Formula  Symmetry  System  measured  Functional  Remark  Result
B1 CaS  -  -  band gap = 4.43 eV (NaCl type, single crystal, 2 K, indirect, X conduction band to Γ valence band)  HSE06@PBE  -  calculated band gap 3.5 eV
ZnVSiO4  Imma  -  -  r²SCAN  -  enthalpy of formation -2.4 eV atom⁻¹
CsAlSbCl7  P3m1, No. 156  -  -  GGA-PBE  -  enthalpy of formation -1.5 eV atom⁻¹
Sr3Tl2Br2  I4/mmm, No. 139  -  -  r2SCAN+rVV10  -  atomic volume 31 Å³/atom
B2 ScAg  -  +1% strain applied along the [001] axis  -  r²SCAN  without LO-TO splitting  highest optical phonon frequency at Γ 164 cm⁻¹
AuCuGe2  P-3m1, No. 164  -  -  PET-MAD-S 1.6 (machine-learned potential)  -  Voigt–Reuss–Hill shear modulus 31.37 GPa; Young's modulus (Voigt–Reuss–Hill average) 85.44 GPa; second-order elastic constant C11 134.0 GPa; second-order elastic constant C12 92.06 GPa; second-order elastic constant C13 66.93 GPa; second-order elastic constant C33 214.8 GPa
Ra2Sr(O2)3  C2/m, No. 12  -  -  HSE06  -  calculated direct band gap 4.04 eV; calculated band gap including spin-orbit coupling 4.04 eV; theoretical density 7.03 g cm⁻³; energy relative to competing phases 27 meV/atom
MoCl3  Pmmn, No. 59  -  -  r2SCAN+rVV10  -  net magnetization 0.0 μB/atom
BiAl2AsO6  P-3, No. 147  -  -  r2SCAN+rVV10  -  shear modulus 34.4 GPa; Young modulus 84.5 GPa
BeAlB  F-43m  -  -  GGA-PBEsol  -  enthalpy of formation 0.0 eV atom⁻¹
Rb3AgPdO4  C2/m  -  -  r²SCAN  -  enthalpy of formation -1.0 eV atom⁻¹
BaF2  Fm-3m, No. 225  fixed PbF2 cell  unstrained BaF2 (Fm-3m): smallest direct gap = 11.0 eV (far-UV reflectance)  HSE06@PBE  -  calculated minimum vertical band gap 9.638 eV
I  I4/mmm  -  -  GGA-PBE  -  net magnetization 0.0 μB/atom
Ag2InAu  P4/mmm, No. 123  -  -  LDA  -  atomic volume 17 Å³/atom
defect chalcopyrite ZnIn2Se4  -  -  -  PET-OMAD-S (machine-learned potential)  without LO-TO splitting  highest optical phonon frequency at Γ 214 cm⁻¹
Hf4PdAl  I422  -  -  r2SCAN+rVV10  -  net magnetization 0.0 μB/atom